Computed values

DFT (PBEsol) run on Ac-Th compound Ac3Th [#123] finished: logarithmic average phonon frequency ω_log = 6.5 meV, intrinsic London penetration depth = 68 nm, clean-limit coherence length = 30 nm, spread of SC gap Δ(k) over the FS = 15 %, λ_ep⟨(ħω)²⟩ = 64 meV²
DFT (PBEsol) run on calcium zinc arsenide (CaZn2As2) [#164] finished: bulk modulus K = 64 GPa
PBEsol run on Si(001) surface with an additional 1 B and 1 C (configuration 87561a) finished: E − E_initial = -1.61 eV
a learned potential, quasi-harmonic to first order, on a structure that the potential relaxed and DFT didn't run on LaRu4Ir4Ga8 [I4/mmm] finished: average linear thermal expansion coefficient at 300 K (machine-learning potential) = 9.6 ×10⁻⁶ K⁻¹, mean linear thermal expansion coefficient from 300 to 1000 K predicted by a machine-learning potential = 9.9 ×10⁻⁶ K⁻¹, MLIP-predicted mode-averaged Gruneisen parameter at T = 300 K = 2.10, thermal pressure coefficient at 300 K from a machine-learning potential = 5.44 MPa/K, MLIP-predicted coefficient of thermal expansion α_a at 300 K = 9.0 ×10⁻⁶ K⁻¹, b-axis CTE at 300 K (ML potential) = 9.0 ×10⁻⁶ K⁻¹
r²SCAN+U run on CoCrO5P [#15] finished: energy above the convex hull of competing phases = 6 meV/atom
HSE06 hybrid DFT run on rubidium zirconium vanadium oxide (Rb2ZrV2O8) [#147] finished: theoretical E_g^dir = 5.05 eV
r²SCAN+rVV10 run on NaAsS2 [Pm] finished: net magnetization = 0.00 μB per atom
PET-MAD-S 1.6 (machine-learned potential) run on c-boron nitride, P = 16 GPa finished: volume = 5.6 Å^3/atom; vs lab value: BN (F-43m) at ambient pressure: volume = 5.91 Å³/atom (diffraction)
r2SCAN meta-GGA run on rubidium strontium tantalum oxide (Rb2SrTa2O7) [#139] finished: optical dielectric constant = 3.88, lowest optical phonon frequency = 60 cm⁻¹, maximum zone-center phonon frequency with LO-TO splitting = 808 cm⁻¹
GW (G0W0 from PBE) run on rock-salt strontium sulphide [#225], P = 2 GPa finished: theoretical direct band gap = 4.472 eV; vs lab value: SrS (NaCl type, Fm-3m) at ambient pressure: smallest direct gap = 4.83 eV (single crystal, 2 K, direct gap at X point)
r2SCAN meta-GGA run on SrSbF5 [#57] finished: ε_∞ (r2SCAN) = 2.50
r2SCAN meta-GGA run on Ω-MoU2 finished: density = 17.54 g/cc, energy above the convex hull of competing phases = 45 meV/atom, cohesive energy (E_coh) = 5.48 eV per atom, DOS at the Fermi level = 1.38 per eV per atom